| crystal | symmetry | case | measured | method | remark | result |
|---|---|---|---|---|---|---|
| Ir₂RhS₄ | C2/m, No. 12 | (100) surface | - | r2SCAN+rVV10 | - | work function 5.67 eV |
| HgMgSi₂As₄ | I4̄, No. 82 | - | - | r2SCAN meta-GGA | - | field gradient Vzz (Mg) 1.22 ×10²¹ V/m²; field gradient's asymmetry (Mg) 0.00; quadrupole coupling size (Mg) 5.86 MHz; highest NQR line (Mg) 1.76 MHz; field gradient Vzz (As) -15.7 ×10²¹ V/m²; field gradient's asymmetry (As) 0.56 |
| Zn₂Ag₇Mg₂ | Imm2, No. 44 | - | - | r2SCAN meta-GGA | - | formation energy -0.04 eV per atom |
| Am(BH4)2 | Fdd2 | - | - | r2SCAN meta-GGA | - | formation energy -0.35 eV per atom |
| KGaSe₂O₆ | Pnma, No. 62 | - | - | r2SCAN meta-GGA | - | computed least direct gap 4.15 eV |
| SrMg₂O₃ | P3̄m1, No. 164 | - | - | r2SCAN meta-GGA | without LO-TO splitting | highest zone-center phonon frequency 601 cm⁻¹ |
| Zr3SnC2 | P63/mmc | - | - | r2SCAN meta-GGA | - | interband ε2 (0.5 eV) 31; interband ε2 (0.75 eV) 25; interband ε2 (1 eV) 24; interband ε2 (1.25 eV) 24; interband ε2 (1.5 eV) 24; interband ε2 (2 eV) 18 |
| NbSnScO₆ | P4₂nm, No. 102 | - | - | r2SCAN meta-GGA | signs depend on the cell's orientation | ions' part of the Pockels coefficient (r33) 3.61 pm/V; ions' part of the Pockels coefficient (r13) 0.43 pm/V; ions' part of the Pockels coefficient (r51) 0.28 pm/V |
| UK₃I₂Cl₆ | C2/m, No. 12 | - | - | HSE06 hybrid DFT | - | sizes of the largest moments within atomic spheres (U) 1.08 μB |
| CdNbPt2 | P4/mmm | - | - | DFT (PBEsol) | - | lowest optical phonon at the zone centre (negative if imaginary) 86.89 cm⁻¹ |
| zabuyelite (Li₂CO₃) | - | - | optical gap = 7.5 eV (roughly, between 7.1 and 7.6 eV by the onset's assumed shape, at 295 K, by reflection electron energy loss spectroscopy) | r2SCAN meta-GGA | - | computed least direct gap 5.97 eV |
| GeS | Pmma, No. 51 | - | - | r2SCAN+rVV10 | - | quadrupole coupling size (S) 30.8 MHz; highest NQR line (S) 15.8 MHz |
| BiCaSe₃ | C2/m, No. 12 | - | - | r2SCAN+SOC | - | volume 31.5 Å³ per atom |
| AlPtSc₂S | P4/nmm, No. 129 | - | - | r2SCAN meta-GGA | - | interband ε2 (3 eV) 9.2; interband ε2 (5 eV) 7.5 |
| Zn₅CuTi₄ | P4/mmm, No. 123 | - | - | r2SCAN meta-GGA | - | width of hyperbolic range 0.00 eV; mean interband ε2 from 800 to 2500 nm 29 |
| Sc2Zn5Al | Amm2 | - | - | r2SCAN meta-GGA | - | shear modulus 27.1 GPa; Young's modulus 73.7 GPa; Poisson ratio 0.36; density 5.66 g/cm³; hydrostatic bulk modulus 84.2 GPa; universal anisotropy index 5.9 |
| Ba₂As | I4/mmm, No. 139 | +3% biaxial strain parallel to (100), zero out-of-plane strain | - | DFT (PBEsol) | without LO-TO splitting | highest zone-center phonon frequency 123 cm⁻¹ |
| CsCr5S8 | C2/m | at 300 K | - | r2SCAN meta-GGA | - | lattice thermal conductivity (a) 4.4 W/(m K); lattice thermal conductivity (b) 14 W/(m K); lattice thermal conductivity (c) 3.7 W/(m K) |
| xenotime TmPO₄ | - | at 600 kelvin | - | r2SCAN meta-GGA | - | frequency below which heat is carried in 100 nm grains (50%) 83 cm-1; frequency below which heat is carried in 100 nm grains (90%) 286 cm-1 |
| BaAg2SnSeS3 | P1 | interstitial H, in the growth that favours it most | - | r2SCAN+rVV10 with HSE06 band edges | - | formation energy with Fermi level at valence band top (charge +1) 1.39 eV; formation energy with Fermi level at valence band top (charge 0) 2.01 eV; formation energy with Fermi level at valence band top (charge -1) 2.12 eV |
| NaClF₄ | I4̄m2, No. 119 | - | - | r2SCAN meta-GGA | - | computed band gap 4.08 eV |
| Sr2Pd3Cu | R-3m | - | - | r2SCAN meta-GGA | - | interband ε2 (3 eV) 9.8; interband ε2 (5 eV) 6.2 |
| Pt₃CoFe₂ | P2/m, No. 10 | - | - | PET-OMat-S (machine-learned potential) | - | bulk modulus 186 GPa |
| ZnCaSi | P6₃/mmc, No. 194 | - | - | HSE06 with spin–orbit coupling | - | undoped Seebeck coefficient (a, 300 K) 6 μV/K; undoped Seebeck coefficient (a, 600 K) 18 μV/K; undoped Seebeck coefficient (a, 900 K) 23 μV/K; undoped Seebeck coefficient (c, 300 K) -117 μV/K; undoped Seebeck coefficient (c, 600 K) -158 μV/K; undoped Seebeck coefficient (c, 900 K) -173 μV/K |